Computed values

The (001) surface of PbTe3 (P4/mmm) (ending in PbTe over 2 Te and, on the other side, ending in 2 Te over PbTe) was studied in r2SCAN+rVV10, where its γ_avg equals 0.36 J m⁻² and its average isotropic surface stress (positive = tensile) equals 1.1 N/m.

La5AgSe8 (I-4) was studied in r2SCAN with spin–orbit coupling, where its Sa (undoped, 900 K) equals -135 μV/K and its Seebeck tensor component Scc at 900 K without doping equals -923 μV/K.

Within r2SCAN meta-GGA, a (0 0 1)-oriented surface of V4SiSe8 (F-43m) (5.0 Å slab) is found to have a total magnetic moment per atom of 0.6 μ_B/atom.

W on Mo's site in Mo2O4(P2O7) (Pnma) (site 4c at -0.0 0.25 0.22) was studied in r2SCAN with HSE06 band edges, where its E_ZPL (electron capture, initial charge +1) equals 3.08 eV, its dFC (electron capture, initial charge state +1) equals 1.34 eV, its mean phonon energy Eph for capture of an electron by the +1 charge state equals 69 meV, its lower bound on the HR factor for electron capture at charge +1 equals 19.4, its classical CC-diagram barrier to nonradiative electron trapping by a defect of charge +1 equals 0.57 eV and its peak photon energy emitted if electron capture by the +1 charge state is radiative equals 1.74 eV.

P-type transport in Ca2(Se2O5)(SeO3) (P-1) was studied in r2SCAN with spin–orbit coupling (remark: The holes are so heavy that they may hop rather than move in bands, which the calculation assumes), where its maximum PF/τ at 300 K equals 6.7 ×10¹⁰ W/(m K² s), its maximum PF/τ at 600 K equals 8.3 ×10¹⁰ W/(m K² s) and its maximum PF/τ at 900 K equals 9.0 ×10¹⁰ W/(m K² s).

K2Zn2TeO6 (C2/m) was studied in r2SCAN meta-GGA, where its energy above the convex hull equals 2 meV per atom, its cohesive energy per atom equals 3.76 eV per atom, its ρ equals 4.69 g/cc and its ΔEf with SOC equals -1.578 eV per atom.

Within HSE06 with spin-orbit coupling, CaZrSb (P4/nmm) is found to have a computed band gap Eg of 0.0 eV.

Ba2WO5 (Pnma) was studied in CHGNet 0.3.0+D3(BJ) (machine-learned potential), where its volume per atom equals 16 Å^3/atom.

Mg3SiGe (Pmc21) was studied in HSE06 hybrid DFT, where its computed band gap Eg equals 0.0 eV.

IrRhNi2Al4 (R-3m) was studied in DFT (PBEsol), where its formation enthalpy equals -0.8 eV per atom.

NbFePt2 (P4/mmm) was studied in DFT (PBEsol), where its formation enthalpy equals -0.5 eV per atom.

GeSi13 (Cm) (under uniaxial strain of +1.6% in the [010] direction) was studied in r2SCAN meta-GGA, where its unit-cell parameter a equals 16.72 Å, its unit cell dimension b equals 3.920 Å, its unit-cell edge length c equals 9.422 Å, its ρ equals 2.536 g/cc, its nearest-neighbor distance averaged over all atoms equals 2.358 Å and its min. Ge–1NN distance equals 2.399 Å.

Within r2SCAN+rVV10 shifted to the HSE06 gap, PbEuTe2 (P4/mmm) is found to have a computed onset–gap separation (E_onset − E_gap) of 0.21 eV, a direct absorption onset at α = 10 μm⁻¹ of 1.69 eV, an α_dir(589 nm) of 20 per μm and a maximum theoretical PV efficiency for a 0.5-micrometer-thick absorber (direct absorption only) of 26.8 %.

Within r2SCAN meta-GGA, Mn2As (P4/nmm) is found to have a total magnetic moment per atom of 0.0 μ_B/atom.

Within r2SCAN with HSE06 band edges, the point defect V_O in LuY3O6 (C2) (4c site (0.14, 0.38, 0.26)) is found to have a transition level ε(+1/+2) measured from the VBM of 3.00 eV, a transition level ε(+1/+2) measured down from the CBM of 2.59 eV, a transition level ε(0/+1) measured from the VBM of 4.12 eV, a transition level ε(0/+1) measured down from the CBM of 1.48 eV, a transition level ε(-1/0) measured from the VBM of 5.33 eV and a transition level ε(-1/0) measured down from the CBM of 0.27 eV.

LiSGaF (LiSrGaF6) was studied in r2SCAN meta-GGA, where its bulk modulus B0 equals 63 GPa.

Rb2AgSbS4 (P21/c) was studied in r2SCAN+rVV10, where its E(VB) − E(VB−1) equals 0.00 eV.

MoP (Cmcm) was studied in PET-MAD-S 1.6 (machine-learned potential), where its volume per atom equals 14 Å^3/atom. As measured, MoP (P-6m2) has a volume of 14.35 Å³/atom (diffraction).

Y2FeZnC (P4/mmm) was studied in r2SCAN meta-GGA, where its mean Y Bader volume equals 15.9 Å^3, its mean Fe Bader volume equals 18.0 Å^3, its mean Zn Bader volume equals 27.5 Å^3 and its mean C Bader volume equals 14.5 Å^3.

SbTe (P-3m1) was studied in r2SCAN+rVV10, where its Sb 5s partial density of states at the Fermi level per eV per Sb atom equals 0.001, its Sb 5p partial density of states at the Fermi level per eV per Sb atom equals 0.023, its Te 5s partial density of states at the Fermi level per eV per Te atom equals 0.003 and its Te 5p partial density of states at the Fermi level per eV per Te atom equals 0.008.

LaSiAs3 (Pbca) was studied in r2SCAN meta-GGA, where its small-sphere absorption in water over the 400–700 nm range equals 8.1 μm²/μm³ and its small-sphere absorption in water over the 700–1350 nm range equals 12 μm²/μm³.

Within DFT (PBEsol), CuPt2NiAl4 (Cmmm) is found to have a computed band gap Eg of 0.0 eV.

Co2NbMoS6 (P-3m1) was studied in r2SCAN+rVV10, where its volume per atom equals 16 Å^3/atom.

Within r2SCAN meta-GGA, CoNi3Ir2 (Fddd) is found to have a Co local moment of 1.94 Bohr magnetons and an Ir local moment of 0.56 Bohr magnetons.